{"compound": "Y₄MgNi", "space_group": "C2/c, no. 15", "method": "DFT-r2SCAN", "formation energy from the elements [eV/atom]": -0.1}
{"compound": "BaSi₂ (barium disilicide)", "space_group": "I4₁/amd, no. 141", "method": "WC", "formation energy from the elements [eV/atom]": -0.5, "expt.": "BaSi2 (Pnma): formation enthalpy = -140 kJ/mol (powder, Knudsen effusion vapour pressures)"}
{"compound": "La₆SiP₂S₃", "space_group": "C2/m, no. 12", "method": "r2SCAN+rVV10", "formation energy from the elements [eV/atom]": -2.0}
{"compound": "MnGaSi", "space_group": "Pnma, no. 62", "method": "MACE-MPA-0 (machine-learned potential)", "formation energy from the elements [eV/atom]": -0.1}
{"compound": "C₁₃H₁₂BrF₃O₂", "space_group": "P2₁, no. 4", "method": "r2SCAN+rVV10", "formation energy from the elements [eV/atom]": -0.4}
{"compound": "LiYZn2S4", "space_group": "P-3m1", "method": "r2SCAN+rVV10", "formation energy from the elements [eV/atom]": -1.5}
{"compound": "In₅GaS₈", "space_group": "I-4, no. 82", "method": "DFT-r2SCAN", "formation energy from the elements [eV/atom]": -0.7}
{"compound": "PbFe₁₂O₁₉ (lead hexaferrite)", "space_group": "P6₃/mmc, no. 194", "method": "r2SCAN+rVV10", "formation energy from the elements [eV/atom]": -1.7}
{"compound": "EuCd₂P₂", "space_group": "P-3m1, no. 164", "method": "PBE+D3", "formation energy from the elements [eV/atom]": -0.6}
{"compound": "KPaP2", "space_group": "R-3m", "method": "r2SCAN+rVV10", "formation energy from the elements [eV/atom]": -1.0}
{"compound": "H₄Hg₂N₂BrCl", "space_group": "Pmm2, no. 25", "method": "r2SCAN+D3(BJ)", "formation energy from the elements [eV/atom]": -0.4}
{"compound": "BaZr₄N₆", "space_group": "Cmcm, no. 63", "method": "DFT-r2SCAN", "formation energy from the elements [eV/atom]": -1.7}
{"compound": "Cu₂Se₃", "space_group": "Fdd2, no. 43", "method": "DFT-r2SCAN", "formation energy from the elements [eV/atom]": -0.1}
{"compound": "Na₄AlNH₄", "space_group": "P3m1, no. 156", "method": "r2SCAN+rVV10", "formation energy from the elements [eV/atom]": -0.5}
{"compound": "Hf2MnCo6", "space_group": "Fmmm", "method": "DFT-r2SCAN", "formation energy from the elements [eV/atom]": -0.2}
{"compound": "C₂₀H₁₄F₂N₂", "space_group": "P2₁/c, no. 14", "method": "r2SCAN+rVV10", "formation energy from the elements [eV/atom]": -0.1}